Calculated properties

Crystal	Space group	Case	Method	Result	observed
3C-SiC	F-43m	-	GGA-PBEsol	lattice constant a 4.356 Å; theoretical density 3.222 g cm⁻³; average nearest-neighbor distance ⟨dNN⟩ 1.886 Å; closest contact distance among atoms other than hydrogen 1.886 Å	a = 4.35 Å (fcc), density = 3.22 g/cm³ (3C, 300 K)
hexagonal close-packed Y	-	-	GGA-PBEsol	lattice constant a 3.598 Å; cell parameter along the c axis 5.594 Å; theoretical density 4.707 g cm⁻³; average nearest-neighbor distance ⟨dNN⟩ 3.484 Å	a = 3.65, c = 5.73 Å (293 K), density = 4.47 g/cm³ (hcp, 293 K)
ordered Ta0.5Nb0.5C	P4/mmm, tetragonal	-	GGA-PBEsol	lattice constant a 3.144 Å; cell parameter along the c axis 4.445 Å; theoretical density 11.26 g cm⁻³; average nearest-neighbor distance ⟨dNN⟩ 2.222 Å	-
SnWS2Se2	-	atomically thin sheet	GGA-PBE	lattice constant a 3.453 Å; length of lattice vector b 6.517 Å; average nearest-neighbor distance ⟨dNN⟩ 2.498 Å; vertical distance between the top and bottom atoms 3.271 Å; mean separation ⟨d⟩ between tin and its 6 closest neighbors 2.757 Å	-
HfNiGe	F-43m, cubic	-	GGA-PBEsol	lattice constant a 5.783 Å; theoretical density 10.64 g cm⁻³; average nearest-neighbor distance ⟨dNN⟩ 2.504 Å; minimum distance from Ni to its nearest neighbors 2.504 Å; maximum distance from Ni to its first-shell neighbors 2.504 Å	-
CaAlSiH	P3m1, trigonal	biaxially strained by -1% in the (0001) plane	GGA-PBEsol	lattice constant a 4.080 Å; cell parameter along the c axis 4.592 Å; theoretical density 2.412 g cm⁻³; average nearest-neighbor distance ⟨dNN⟩ 2.077 Å; minimum distance from Al to its nearest neighbors 1.760 Å; maximum distance from Al to its first-shell neighbors 1.760 Å	unstrained CaAlSiH (P3m1): a = 4.133, c = 4.761 Å (powder)
CuCoMnGe2	Pmma	-	GGA-PBE	lattice constant a 5.037 Å; length of lattice vector b 3.969 Å; cell parameter along the c axis 6.770 Å	-
hcp Sr	-	-	GGA-PBEsol	lattice constant a 4.179 Å; cell parameter along the c axis 6.916 Å; theoretical density 2.781 g cm⁻³; average nearest-neighbor distance ⟨dNN⟩ 4.179 Å	a = 4.32, c = 7.06 Å (β, hcp), density = 2.55 g/cm³ (hcp, 521 K, X-ray)
Fe2Co2PtNi	Amm2, orthorhombic	biaxially strained by +1% in the (001) plane	GGA-PBE	lattice constant a 2.916 Å; length of lattice vector b 5.709 Å; cell parameter along the c axis 17.62 Å; theoretical density 10.95 g cm⁻³; average nearest-neighbor distance ⟨dNN⟩ 2.458 Å; minimum distance from Pt to its nearest neighbors 2.650 Å	-
Al4HfZrC5	R3m, rhombohedral	pressurized to 1.5 GPa	DFT-LDA	lattice constant a 3.295 Å; cell parameter along the c axis 40.40 Å; theoretical density 5.742 g cm⁻³; average nearest-neighbor distance ⟨dNN⟩ 2.063 Å; minimum distance from Al to its nearest neighbors 1.924 Å; maximum distance from Al to its first-shell neighbors 2.154 Å	-
SbTe	P-3m1	As substituting for Sb (site 1 of 3), 4.17% As	PBE+D3(BJ)	lattice constant a 4.288 Å; cell parameter along the c axis 23.28 Å; mean dopant-site bond length (CN = 6) 2.973 Å; relative change in mean atomic volume -0.566 %	-
cubic ZnS	-	pressurized to 7.5 GPa	GGA-PBEsol	lattice constant a 5.219 Å; theoretical density 4.553 g cm⁻³; average nearest-neighbor distance ⟨dNN⟩ 2.260 Å; minimum distance from Zn to its nearest neighbors 2.260 Å; maximum distance from Zn to its first-shell neighbors 2.260 Å; ΔV/V -7.633 %	ZnS (3C, F-43m) at ambient pressure: a = 5.412 Å; ZnS (β, F-43m) at ambient pressure: density = 4.09 g/cm³ (300 K)
ordered In0.5Ga0.5N	P-4m2, tetragonal	biaxially strained by -2% in the (110) plane	GGA-PBEsol	lattice constant a 3.346 Å; cell parameter along the c axis 4.690 Å; theoretical density 6.729 g cm⁻³; average nearest-neighbor distance ⟨dNN⟩ 2.005 Å; minimum distance from Ga to its nearest neighbors 1.964 Å; maximum distance from Ga to its first-shell neighbors 1.964 Å	-
MgZnO2	R3m	-	r²SCAN	lattice constant a 3.229 Å; cell parameter along the c axis 15.72 Å; theoretical density 4.271 g cm⁻³; average nearest-neighbor distance ⟨dNN⟩ 1.967 Å	-
TiSiC2	R3m	-	r²SCAN	lattice constant a 3.183 Å; cell parameter along the c axis 16.03 Å; theoretical density 3.540 g cm⁻³; average nearest-neighbor distance ⟨dNN⟩ 1.930 Å	-
W3MoS4Te4	Pm	-	r2SCAN+D3(BJ)	lattice constant a 6.106 Å; length of lattice vector b 3.291 Å; cell parameter along the c axis 13.40 Å	-
Gd2Pd6Ga3Al15	R32	-	PBE+U	lattice constant a 7.527 Å; cell parameter along the c axis 28.59 Å	-
B2 CoAl	Pm-3m	at 15 GPa	GGA-PBEsol	lattice constant a 2.760 Å; theoretical density 6.784 g cm⁻³; average nearest-neighbor distance ⟨dNN⟩ 2.390 Å; minimum distance from Al to its nearest neighbors 2.390 Å; maximum distance from Al to its first-shell neighbors 2.390 Å; ΔV/V -6.497 %	CoAl (CsCl type, Pm-3m) at ambient pressure: a = 2.85 Å; CoAl (B2, Pm-3m) at ambient pressure: density = 6.14 g/cm³ (from lattice parameters)
PbSn4Se5	I4/mmm	Ga substituting for Sn (site 1 of 2), 12.5% Ga	GGA-PBEsol	lattice constant a 4.209 Å; cell parameter along the c axis 29.67 Å; mean dopant-site bond length (CN = 6) 2.962 Å; relative change in mean atomic volume -1.583 %	-
LuAuGe	P63mc, hexagonal	pressurized to 8 GPa	GGA-PBEsol	lattice constant a 4.312 Å; cell parameter along the c axis 6.791 Å; theoretical density 13.50 g cm⁻³; average nearest-neighbor distance ⟨dNN⟩ 2.658 Å; minimum distance from Lu to its nearest neighbors 2.856 Å; maximum distance from Lu to its first-shell neighbors 3.396 Å	LuAuGe (P63mc) at ambient pressure: a = 4.378, c = 7.114 Å (diffraction)
cubic LiI	-	-	GGA-PBEsol	lattice constant a 5.901 Å; theoretical density 4.327 g cm⁻³; average nearest-neighbor distance ⟨dNN⟩ 2.950 Å; minimum Li–neighbor distance d_min 2.950 Å	a = 6 Å (rock salt, X-ray diffraction), density = 4.1 g/cm³
Nb	Im-3m, cubic	pressurized to 6 GPa	GGA-PBEsol	lattice constant a 3.238 Å; theoretical density 9.092 g cm⁻³; average nearest-neighbor distance ⟨dNN⟩ 2.804 Å; minimum distance from Nb to its nearest neighbors 2.804 Å; maximum distance from Nb to its first-shell neighbors 2.804 Å; ΔV/V -2.993 %	Nb (Im-3m) at ambient pressure: a = 3.301 Å (powder X-ray diffraction), density = 8.58 g/cm³ (298 K, from structural data)